formula	symmetry	system	theory	remark	result	measured
C10H16Cl4N6Pd	P-1, triclinic	-	r2SCAN+rVV10	-	n(H 1s) per atom summed over filled states 0.5; occupied H 1s band centre relative to the VBM -7.12 eV; n(Cl 3p) per atom summed over filled states 5.5; occupied Cl 3p band centre relative to the VBM -2.67 eV	-
CaCu5-type NdPt5	-	-	r2SCAN meta-GGA	-	formation enthalpy -0.78 eV/atom	formation enthalpy -330 kJ/mol, or -0.57 eV/atom (powder, direct synthesis calorimetry)
α-stannous selenide	Pnma, orthorhombic	lithium incorporated on the tin sublattice	HSE06 hybrid DFT	-	transition level ε(0/1-) measured from the VBM 0.00 eV; transition level ε(0/1-) measured down from the CBM 1.04 eV	-
2H-WS2	P63/mmc	S vacancy	HSE06 hybrid DFT	shallow levels aren't counted	highest stable charge state 0 e; q_min (most negative stable charge) -1 e	-
CoNi2Al3	P4/mmm	-	r2SCAN meta-GGA	-	Ni quadrupolar coupling constant CQ (absolute value) 0.908 MHz; highest ν_NQR(Ni) 0.454 MHz	-
Zr5CdPb3	P63/mcm, hexagonal	-	r2SCAN meta-GGA	-	Zr–Cd nearest-neighbor distance 2.91 Å; shortest Zr–Zr distance 3.00 Å; Zr–Pb nearest-neighbor distance 3.02 Å	-
BiZrSbO6	P-31c, trigonal	-	r2SCAN meta-GGA	-	shear elastic modulus 63.6 GPa; modulus of elasticity in tension 166 GPa; ν 0.30; density 6.86 g cm⁻³; bulk modulus (K) 133 GPa; Ranganathan–Ostoja-Starzewski anisotropy index 0.62	-
Y2Mo3O12	P-421m	Cl on O's site, site 8f at 0.04 0.81 0.1	r2SCAN with HSE06 band edges	-	0–0 transition energy for hole capture starting from charge state 0 4.00 eV; lattice relaxation energy for hole capture by the 0 charge state 1.16 eV; average phonon energy for hole capture in charge state 0 77 meV; crossing-point barrier for nonradiative multiphonon hole capture by the center in charge state 0 1.76 eV; luminescence band maximum for radiative capture of a hole by the defect with charge 0 2.85 eV; emission linewidth at 300 K for hole capture by the 0 charge state 0.74 eV	-